hafnium zirconium vanadium telluride HfZr2VTe8 (space group P2/m) | rVV10 | atomic volume: 30.2 Å^3/atom
Ba2Mn2O5 (space group Imma) | DFT-r2SCAN | atomic volume: 14.6 Å^3/atom
Cu2HgSnS4 (space group I-42m), -2% uniaxial strain along [110] | PET-OMat-S (machine-learned potential) | atomic volume: 21.7 Å^3/atom
Ti-Mn compound TiMn2 (space group P63/mmc) | DFT-r2SCAN | atomic volume: 14.2 Å^3/atom; vs expt.: volume = 13.38 Å³/atom (diffraction)
europium fluoride EuF2 (space group Fm-3m) | BLYP | atomic volume: 17.4 Å^3/atom; vs expt.: volume = 16.23 Å³/atom (diffraction)
Fe2Te (space group C2/m) | DFT-r2SCAN (remark: doubtful) | atomic volume: 18.0 Å^3/atom
Pt-Al compound Pt2Al (space group Pmma), under biaxial strain of -2% in the (100) plane | DFT-PBEsol | atomic volume: 14.2 Å^3/atom
gold silver antimonide Au5AgSb (space group P4/mmm), under biaxial strain of -4.5% in the (100) plane | PET-OMat-S (machine-learned potential) | atomic volume: 19.7 Å^3/atom
Sr3Sn2O7 (space group Cmcm) | DFT-r2SCAN | atomic volume: 14.2 Å^3/atom; vs expt.: volume = 14.12 Å³/atom (diffraction)
Y4ZnC2S (space group P-6m2) | DFT-r2SCAN | atomic volume: 20.2 Å^3/atom
copper yttrium sulfide CuYS2 (space group P-4m2) | DFT-PBEsol | atomic volume: 22.4 Å^3/atom; vs expt.: CuYS2 (Pnma): volume = 21.06 Å³/atom (diffraction)
ordered In0.25Al0.75Sb (space group I-42m) | mBEEF | atomic volume: 30.6 Å^3/atom
CaLaNi2Pt6B2 (space group Cmmm) | DFT-r2SCAN | atomic volume: 15.5 Å^3/atom
CdPtSn2O6 (space group Cmmm) | PET-OMat-S (machine-learned potential) | atomic volume: 13.1 Å^3/atom
titanium oxide TiO2 (space group I4/mmm) | MACE-MPA-0 (machine-learned potential) | atomic volume: 25.8 Å^3/atom; vs expt.: TiO2 (P42/mnm): volume = 10.39 Å³/atom (300 K, diffraction)
titanium tantalum chromium germanide Ti4TaCrGe4 (space group P3m1) | DFT-PBEsol | atomic volume: 17.6 Å^3/atom
ScRhCuZn (space group F-43m) | optB88-vdW | atomic volume: 15.2 Å^3/atom
Yb-Au-Ga-Al compound YbAuGaAl2 (space group I4mm) | DFT-r2SCAN | atomic volume: 19.3 Å^3/atom
Nb-Ni compound Nb7Ni (space group R-3m) | DFT-HSE06 | atomic volume: 17.0 Å^3/atom
Y2OS2 (space group P21/c) | DFT-r2SCAN | atomic volume: 19.3 Å^3/atom; vs expt.: volume = 19.20 Å³/atom (293 K, diffraction)
ordered GdOI0.5Cl0.5 (space group P4mm) | r2SCAN+rVV10 | atomic volume: 20.8 Å^3/atom
Ti-Pt compound Ti3Pt4 (space group I4/mmm), -1.6% uniaxial strain parallel to [100] | MEAM (force field) | atomic volume: 15.8 Å^3/atom
Gd16Bi15SbO48 (space group R3) | DFT-r2SCAN | atomic volume: 15.9 Å^3/atom
LiGe2P3 (space group Cc) | DFT-PBEsol (remark: doubtful: it relaxed to a cell whose proportions differ from the given one's by over 8%) | atomic volume: 20.0 Å^3/atom